DFT results

| Formula | Symmetry | Case | Functional | Remark | Result | lab value |
|---|---|---|---|---|---|---|
| LiMgNi4B3 | C222, #21 | - | r2SCAN | - | density 5.63 g/cm³; cohesive energy 4.85 eV/atom; states at Fermi level 0.228 per eV per atom | - |
| Ba2Ni9B6 | R-3c, #167 | - | r2SCAN | - | width of the hyperbolic range of photon energy 0.00 eV; chroma C* 4; lightness L* 75; redness a* 1; yellowness b* 4; least plasma energy over polarisations 2.10 eV | - |
| In3P2As | I-4m2 | - | MACE-MPA-0+D3(BJ) (machine-learned potential) | without LO-TO splitting | highest zone-center phonon 323 cm⁻¹ | - |
| NaAcO | P4/nmm | - | r2SCAN | - | density 4.69 g/cm³; cohesive energy 4.49 eV/atom; states at Fermi level 0.387 per eV per atom | - |
| RuRhSb2 | P2_1/c, #14 | - | r2SCAN | - | formation energy -0.39 eV per atom | - |
| ordered Ge0.5Si0.5O2(010) slab | P2_1/c, #14 | 8.6 Å film | HSE06@PBE | - | surface ionization energy 9.84 eV | - |
| spinel Ni2GeO4 | - | - | PBE | - | hole mass (harmonic mean over directions) 1.575 m_e; largest spin moment on one atom 1.600 μB | ordered moment 2.2 μB (spinel, for Ni, neutron diffraction) |
| Sr3(BO3)2 | R-3c, #167 | - | HSE06 | - | calculated least direct gap 6.32 eV | - |
| NaEu(CO3)2 | R-3, #148 | - | r2SCAN | - | density 3.95 g/cm³; energy above competing phases 31 meV/atom; cohesive energy 5.65 eV/atom | - |
| BeHCl | P2_1/c, #14 | - | r²SCAN+rVV10 | - | exfoliation energy 11.3 meV/Å² | - |
| ordered Sc0.75In0.25N | Pmmm, #47 | gallium dopant on an indium site, 1 in 4 | PET-MAD-S 1.6 (machine-learned potential) | - | substitution energy -0.28 eV | - |
| 3C-SiC | F-43m | at 20 GPa | GFN1-xTB (tight binding) | - | hole mass (harmonic mean over directions) 0.735 m_e | SiC (3C, F-43m) at ambient pressure: hole mass 0.45 m_e |
| WTaGe2Si2 | P4mm, #99 | - | PBEsol | - | density of states within about 0.2 eV of the Fermi level 0.241 states/eV per atom; shear modulus (Hill average) 157.6 GPa; Young's modulus (Hill average) 372.0 GPa; elastic constant C11 325.4 GPa; elastic constant C12 141.2 GPa; elastic constant C13 97.51 GPa | - |
| Ta3Cr8Al | P3m1, #156 | - | PBE | - | volume 13.6 Å³ per atom | - |
| K2CdF4 | I4/mmm, #139 | temperature: 300 | PET-OMAD, anharmonic (SCPH), at 300 K (on a structure that the potential relaxed and DFT didn't) | - | volume at 300 K by SCPH in a learned potential 18.59 Å³ per atom | - |
| GaTeCl | Pnnm, #58 | 2D slab, 1 layer | PET-OMat-S+D3(BJ) (machine-learned potential) | - | cleavage energy 0.25 J/m² | - |
| TiRu | Pm-3m, #221 | on the lattice of VRu | optB88-vdW | - | density of states within about 0.2 eV of the Fermi level 0.265 states/eV per atom; mean Fermi velocity 7.642 10⁵ m/s | - |
| FeN2 | Pnnm, #58 | - | PBE | - | shear modulus 195 GPa; Young's modulus 471 GPa | - |
| HfSnTiN3 | I4mm | - | PBEsol | - | volume 11.6 Å³ per atom | - |
| Sc3PbSe4 | Pm-3m, #221 | - | PET-OMAD-S (machine-learned potential) | - | bulk modulus 75 GPa | - |
| Mg2Mn3Ni8Sn3 | Pm-3m, #221 | - | r2SCAN | - | formation energy -0.22 eV per atom | - |
| rock salt YBi | Fm-3m, #225 | - | r²SCAN+rVV10 | - | density 7.94 g/cm³; energy above competing phases -281 meV/atom; cohesive energy 4.59 eV/atom; states at Fermi level 0.11 per eV per atom | - |
| Li3LuI6 | C2/m, #12 | - | r²SCAN+rVV10 | - | calculated least direct gap 3.70 eV | - |
| half-Heusler ScNiSb | F-43m | - | HSE06 | - | calculated band gap 0.41 eV | band gap 0.38 eV (Arrhenius fit of resistivity) |
| Li2CuMn3O8 | Cm | - | r2SCAN | - | formation energy -1.91 eV per atom | - |
| alpha-quartz BeF2(0001) slab | P3_121, #152 | 8.8 Å film | r2SCAN | - | distance between the film's outermost nuclei 7.777 Å | - |
| PbS | P63/mmc | - | SCAN | - | electron effective mass 0.29 electron masses | PbS (Fm-3m): electron mass 0.1 m_e |
| Hg2Pt3O8 | P6_3/mmc, #194 | - | r2SCAN | - | volume 13.7 Å³ per atom | - |
| NaPb2SbS4 | Fmm2, #42 | - | r2SCAN | - | hole mass in the heaviest direction 0.66 mₑ; density-of-states mass of the holes 0.41 mₑ; holes' distance to the next band at their edge 0.11 eV; holes' least distance to the next band, among the states near their edge 0.02 eV; greatest mass of either carrier in any direction 2.54 mₑ | - |
| EuPdGaSn | Cmc2_1, #36 | - | r2SCAN | - | shear modulus 27 GPa; Young's modulus 69 GPa | - |
| Pr2CoAlO6 | R-3, #148 | - | r2SCAN | - | shear modulus 108 GPa; Young's modulus 276 GPa | - |
| Dy2SiTe | P6_3/mmc, #194 | - | r2SCAN | - | formation energy -1.28 eV per atom | - |